Calculated properties

B27 TiSi by r2SCAN → bulk modulus B0 155 GPa
tetragonal Pt₃Zn (I4/mmm) by r2SCAN → G-modulus 71.5 GPa, modulus of elasticity in tension 195 GPa, Poisson coefficient 0.36, calculated density 18.3 g/cm3, incompressibility K 235 GPa, universal elastic anisotropy index 0.47
xenotime-type ScAsO₄ by r2SCAN → 3d-projected electron count per Sc site in the occupied bands 1.1, occupied Sc 3d band centre relative to the VBM -2.71 eV, 4s-projected electron count per As site in the occupied bands 0.5, occupied As 4s band centre relative to the VBM -8.13 eV, 4p-projected electron count per As site in the occupied bands 1.2, occupied As 4p band centre relative to the VBM -4.57 eV
cubic Cu₃MgCo₄O₁₂ (Im3̄) by r²SCAN+U → absorption cross section per unit volume of a small sphere in water from 400 to 700 nm 9.2 μm²/μm³, absorption cross section per unit volume of a small sphere in water from 700 to 1350 nm 2.2 μm²/μm³
monoclinic Na₂CaSnSTe₃ (Cm) by r2SCAN (remark: doubtful) → hole effective mass mh* harmonically averaged over directions 1.052 m0
trigonal Pd₂In₃ (P3̄m1) by r2SCAN → imaginary dielectric function ε2 (interband only) at 3 eV 14, imaginary dielectric function ε2 (interband only) at 5 eV 6.7
rhombohedral Y₂Cu₁₆Zn (R3m) by r2SCAN → calculated band-gap energy 0.00 eV
trigonal TlPbPuBr₆ (P3̄1c) by r²SCAN+rVV10 shifted to the HSE06 gap → no(589 nm) 1.94, c-axis refractive index at 589 nm 1.89
tetragonal Mg₂NiIn₈ (P4/mmm) by r2SCAN → bulk modulus B0 52 GPa
tetragonal LiBe₄H₄(BH₄)₅(121) surface (I4̄) by r2SCAN (remark: perhaps lowered by a distortion) → surface formation energy 0.05 J/m2
trigonal CaMg₂P₂ (P3̄m1) by r²SCANh, of the electrons alone, at long wavelengths → birefringence Δn 0.054, optical refractive index 2.591
tetragonal W₅Re₃ (P4̄m2) by linear response in r²SCAN → electron-phonon mass enhancement parameter λ 1.17
cubic V₆SnSb (Pm3̄) by MS-PBEl → calculated band-gap energy 0.00 eV
hexagonal SrNiZn (P6̄m2) by r2SCAN → L* (CIELAB colour) 79, colour parameter a* 4, CIELAB yellow-blue coordinate b* -4, CIE 1976 a,b chroma 5
tetragonal La₃Cu₂AmO₈ (P4mm) by r2SCAN → μ_0M_s 0.32 T, P(EF) 72 %
orthorhombic RbNaVTe₃ (Cmcm) by r²SCAN+rVV10 → V-projected spin moment magnitude from a calculation with spin-orbit coupling 1.39 μ_B
amorphous Hf₀.₉Mg₀.₁O₁.₉ on a 4H-SiC substrate by r²SCAN with hybrid band edges (remark: a learned potential made the glass) → hole barrier from 4H-SiC into Hf₀.₉Mg₀.₁O₁.₉ 2.107 eV
rhombohedral Gd₇MnSc₈O₁₆ (R3̄m) by r2SCAN (remark: the magnetic order is undecided) → largest local moment 6.88 μ_B, μ_0M_s 0.26 T, abs((N_↑ − N_↓)/(N_↑ + N_↓)) at EF 18 %, energy by which FM order is favored over the best competing order -8 meV per magnetic atom
orthorhombic Sc₅SbS₄(105) surface (Immm) by r2SCAN → surface formation energy 0.51 J/m2
inverse spinel Zn₂SnO₄ (Imma), V_O defect, Wyckoff site 8h, x = 0, y = 0.02, z = 0.23 by DD-RSH-CAM (remark: further charges may be stable) → transition level ε(2+/+) measured from the VBM 3.10 eV, transition level ε(2+/+) measured down from the CBM 1.21 eV, transition level ε(+/0) measured from the VBM 3.24 eV, transition level ε(+/0) measured down from the CBM 1.07 eV
monoclinic Pd₃Ag₂As₂ (C2/m) by r2SCAN → V/N 17.0 Å^3/atom
AgAlTeSe (I212121), holes by HSE06+SOC → maximum S²σ/τ at 300 K 14 ×10¹⁰ W/(m K² s), maximum S²σ/τ at 600 K 31 ×10¹⁰ W/(m K² s), maximum S²σ/τ at 900 K 41 ×10¹⁰ W/(m K² s)
SrIn2I4 (C2/m), at 2 GPa by r2SCAN → V/N 38.8 Å^3/atom
Au2In3Sn (R3m) by r2SCAN → average interband ε₂ between 800 and 2500 nm 31
tetragonal Cd₃CoFe₈O₁₆ (P4̄m2) by Boltzmann equation in r²SCAN+U → relative contribution of phonon coherences to the lattice thermal conductivity at 300 K (BTE, r2SCAN+U) 7.00 %, average frequency-normalised phonon broadening at 300 K from r2SCAN+U Boltzmann transport calculations 2.50 %
tetragonal Ca₂CuFeO₃S (P4/nmm) by r2SCAN → largest on-site spin moment (sphere-integrated) 3.59 μ_B; vs measured: Ca2CuFeO3S (P-42m): ordered moment = 3.78 μB (for Fe, 8 K, neutron powder diffraction)
y-Y₂Si₂O₇, sheared by +4.5% between the [001] and [010] axes by HSE06 → calculated minimum direct band gap 7.149 eV
monoclinic RbTaO₃ (C2/m), vanadium on the tantalum site, 4i site, fractional coordinates 0.26, 0, 0.7, growth regime where this defect forms most readily by r²SCAN with HSE06 band edges (remark: further charges may be stable) → charge-state -1 formation energy (EF at the VB maximum) 4.16 eV, charge-state -2 formation energy (EF at the VB maximum) 8.80 eV
cubic ScNi₄Cd (F4̄3m) by r2SCAN → intraband plasma frequency Ωp 3.8 eV, root-mean-square Fermi velocity 0.35 ×10⁶ m/s, ω_log 19 meV, Allen–Dynes root-mean-square phonon frequency ω2 21 meV, Eliashberg function moment 2∫ω α²F(ω) dω 65 meV², phonon energy at 50% of the integrated e-ph coupling strength λ 18 meV
melt-quenched amorphous 30.1In₂O₃–52.9SnO₂–16.9Al₂O₃ (mol%) by r²SCAN+rVV10 (remark: a learned potential made the glass) → optical relative permittivity ε_opt 4.01, static dielectric constant 14.3
tetragonal TaP (I4₁md), +1.6% isotropic strain within the (001) plane by r2SCAN → strain perpendicular to the (001) plane -1.366 %
MgZrN2 (I41/amd), interstitial Mg, in the growth that favours it most by r²SCAN with HSE06 band edges (remark: further charges may be stable) → charge-state +2 formation energy (EF at the VB maximum) 1.57 eV, charge-state +1 formation energy (EF at the VB maximum) 3.16 eV, charge-state 0 formation energy (EF at the VB maximum) 4.75 eV